{"formula": "Cu₃NbSe₂S₂", "sg": "Cmm2", "case": "Ti_Nb, under the most favorable growth conditions for the defect", "xc": "r²SCAN with HSE06 band edges", "midgap formation energy [eV]": -0.28}
{"formula": "Co4Ni4Ir", "sg": "C2/m", "xc": "r²SCAN", "total DOS at the Fermi energy calculated with SOC [per eV per atom]": 0.93, "cohesion energy calculated with SO coupling [eV per atom]": 4.79}
{"formula": "ordered Ba₀.₂Ca₀.₈Mg", "sg": "P4/mmm", "xc": "r²SCAN", "reflectivity for light of wavelength 450 nm [%]": 60, "reflectivity for light of wavelength 550 nm [%]": 61, "reflectivity for light of wavelength 633 nm [%]": 58, "reflectivity for light of wavelength 650 nm [%]": 58}
{"formula": "alpha-NiMoO₄", "sg": "C2/m", "case": "(100) biaxial strain, ε = +1.6%", "xc": "BLYP", "maximum spin magnetic moment on a single atom [μB]": 1.540, "lab value": "unstrained NiMoO4 (C2/m): ordered moment 1.45 μB (for Ni, 1.5 K, neutron powder diffraction)"}
{"formula": "geikielite (MgTiO₃)", "case": "(101̄1) slab, t_film = 8.3 Å", "xc": "r²SCAN", "surface energy σ [J/m2]": 1.54}
{"formula": "Pd6In3Ga", "sg": "P21/m", "xc": "r²SCAN", "Vzz(Ga) [×10²¹ V/m²]": -2.72, "gallium electric field gradient (EFG) asymmetry parameter": 0.33, "magnitude of e²qQ/h at the Ga site [MHz]": 11.3, "highest Ga NQR frequency [MHz]": 5.73}
{"formula": "BeGeP2", "sg": "I-42d", "case": "electrons", "xc": "HSE06+SOC", "maximum PF/τ at 300 K with a Seebeck coefficient of at least 100 μV/K in magnitude [×10¹⁰ W/(m K² s)]": 6.1, "maximum PF/τ at 600 K with a Seebeck coefficient of at least 100 μV/K in magnitude [×10¹⁰ W/(m K² s)]": 28}
{"formula": "(211) ordered HfGa₀.₅Al₀.₅ surface", "sg": "P4/mmm", "xc": "r²SCAN", "surface energy σ [J/m2]": 1.75}
{"formula": "AgCrP₂S₆", "sg": "P2/c", "case": "uniaxial [001] strain of +2.4%", "xc": "rev-vdW-DF2", "remark": "not the ground state", "maximum spin magnetic moment on a single atom [μB]": 2.827, "E(ε) − E(0) [meV atom⁻¹]": 3.111, "uniaxial stress (+ tensile, − compressive) [GPa]": 2.107}
{"formula": "PtSi", "sg": "P4/nmm", "xc": "r²SCAN", "ε1 at 633 nm": 8.9, "imaginary part of the dielectric function at 633 nm": 18}
{"formula": "Bi₅Sb₃", "sg": "Cm", "xc": "r²SCAN+rVV10", "plasma frequency ωp [eV]": 0.89, "root-mean-square Fermi velocity [×10⁵ m/s]": 4.74, "product of resistivity and mean free path [×10⁻¹⁶ Ω m²]": 317, "minimum plasma frequency [eV]": 0.84, "largest principal plasma frequency [eV]": 0.98, "ρ × λ (best axis) [×10⁻¹⁶ Ω m²]": 262}
{"formula": "ordered Cs₀.₅K₁.₅In₃", "sg": "I4mm", "xc": "PBEsol", "cell volume per atom [Å³ per atom]": 36.1}
{"formula": "ZnAlPS", "sg": "Pna2₁", "xc": "r²SCAN", "heat of formation [eV per atom]": -0.84}
{"formula": "3R-WSe₂", "sg": "R3m", "case": "N_Se, Wyckoff site 3a, (x, y, z) = (0, 0, 0.25), atomic chemical potentials minimizing the defect formation energy", "xc": "r²SCAN+rVV10 with HSE06 band edges", "midgap formation energy [eV]": 0.90}
{"formula": "Pd9ZnAl2", "sg": "P4/mmm", "xc": "r²SCAN", "mean Bader charge on palladium atoms [e]": -0.46, "mean Bader charge on zinc atoms [e]": 0.56, "mean Bader charge on aluminum atoms [e]": 1.79}
{"formula": "Ge₄Se₉", "sg": "Pca2₁", "case": "F_Se, site at 0.15 0.34 0.48, multiplicity 4, Wyckoff letter a", "xc": "HSE06", "zero-phonon line for hole capture in charge state -1 [eV]": 1.19, "relaxation energy for hole capture in charge state -1 [eV]": 0.52, "average vibrational quantum for hole capture by a center of charge -1 [meV]": 22, "lower-bound Huang-Rhys factor for capture of a hole by the defect with charge -1": 23.0, "ΔEb (classical, nonradiative hole capture, q = -1) [eV]": 0.22, "PL band maximum ħω_max for radiative capture of a VBM hole in charge state -1 [eV]": 0.67}
{"formula": "CaNb₂O₆", "sg": "C2/m", "case": "fixed SrNb₂O₆ cell", "xc": "DD-PBE0+SOC", "calculated band gap [eV]": 6.11}
{"formula": "WNb₃SSe₇", "sg": "P3m1", "xc": "r²SCAN+D3(BJ)", "calculated band gap [eV]": 0.00}
{"formula": "Rh2O3(II)-type Ga₂O₃", "case": "uniaxial [001] strain of +1%", "xc": "PBEsol", "remark": "without LO-TO splitting", "maximum zone-center phonon frequency (no LO-TO splitting) [cm^-1]": 696, "lab value": "unstrained Ga2O3 (β, C2/m): highest zone-centre phonon 766.7 cm⁻¹ (298 K, Ag(10), highest Raman-active mode)"}
{"formula": "Fm-3m YSb(100) on P63mc ZnO(10-10)", "xc": "r²SCAN+rVV10 with HSE06 band edges", "remark": "this method failed a lab check: a barrier's change between two metals on one substrate", "n-type Schottky barrier height [eV]": 0.00, "p-type Schottky barrier height [eV]": 2.52}
{"formula": "YMnC", "sg": "P42/mmc", "xc": "r²SCAN", "remark": "not the ground state", "calculated density [g/cm3]": 5.212, "average nearest-neighbor distance [Å]": 2.122, "cell parameter a [Å]": 3.803, "c-axis lattice parameter [Å]": 6.865, "⟨d⟩ from the Mn site to its 2 NNs [Å]": 1.902}
{"formula": "KGaGeS₄", "sg": "I4̄", "xc": "r²SCAN", "calculated band gap [eV]": 3.30}
{"formula": "Sn₃Te₂I₂", "sg": "C2/m", "xc": "r²SCAN+rVV10 shifted to the HSE06 gap", "n(0)": 4.01, "ε∞": 16.1, "index of refraction at 589 nm": 5.16, "Δn(λ → ∞)": 0.996, "birefringence at 589 nm": 1.221, "direct absorption onset at α = 1 μm⁻¹ [eV]": 1.05}
{"formula": "Eu₃Ir₄Ge₄", "sg": "I4̄3m", "xc": "r²SCAN", "relative change in magnetic moment per unit volumetric strain, (dM/M)/(dV/V)": 0.04, "bulk modulus −V(∂P/∂V) [GPa]": 131}
{"formula": "Cu₂NiSiO₅", "sg": "C2/m", "xc": "r²SCAN+U", "m*_DOS (electrons) [m_0]": 9.9, "NC (300 K) [cm⁻³]": 7.8e+20, "separation between the lowest conduction band and the next one of the same spin [eV]": 0.02, "hole mass [m_0]": 4.7, "hole DOS mass mdh [m_0]": 5.7, "effective density of states for holes at T = 300 K [cm⁻³]": 3.4e+20}
{"formula": "Ba₂PdAuIn₄", "sg": "Amm2", "xc": "r²SCAN", "unscreened Drude plasma frequency ħω_p [eV]": 3.83, "minimum Drude plasma frequency over polarization directions [eV]": 3.34, "energy of the lowest plasmon mode [eV]": 9.84, "quasi-static Q_LSPR (−ε1/ε2) at 633 nm": 0.07, "fraction of incident sunlight absorbed by an opaque specimen [%]": 42, "visible light transmittance of a 10 nm film [%]": 28}
{"formula": "ZrIrGe", "sg": "P6̄m2", "xc": "MACE-MPA-0 (machine-learned potential)", "cell volume per atom [Å³ per atom]": 17.0}
{"formula": "Li₃AsO₄", "sg": "Pmn2₁", "case": "at 300 kelvin", "xc": "r²SCAN", "third-order anharmonic force in classically sampled thermal configurations as a percent of the harmonic force": 18, "percentage contribution of four-phonon processes to the scattering of heat-carrying phonons": 5, "coherence contribution to lattice thermal conductivity in percent": 2}
{"formula": "Zr₃Bi₂P", "sg": "Cmcm", "xc": "PBEsol", "calculated band gap [eV]": 0.00}
{"formula": "amorphous 29TiO₂-71TeO₂ (mol%)", "xc": "r²SCAN+rVV10", "remark": "a learned potential made the glass", "mass density (ρ) [g/cm3]": 5.12}
{"formula": "Na₃Y₂BiSe₆", "sg": "C2/m", "xc": "r²SCAN+rVV10 shifted to the HSE06 gap", "refractive index n for 589 nm light polarised normal to (001)": 2.62, "real part of the refractive index for E ∥ b at 589 nm": 2.83, "RI at 589 nm (along a)": 2.83}
{"formula": "(001) CsNaMoO₄·2H₂O surface", "sg": "P2₁2₁2₁", "case": "O-terminated, with O and H beneath, from the bulk band edges", "xc": "HSE06", "surface electron affinity [eV]": 1.90}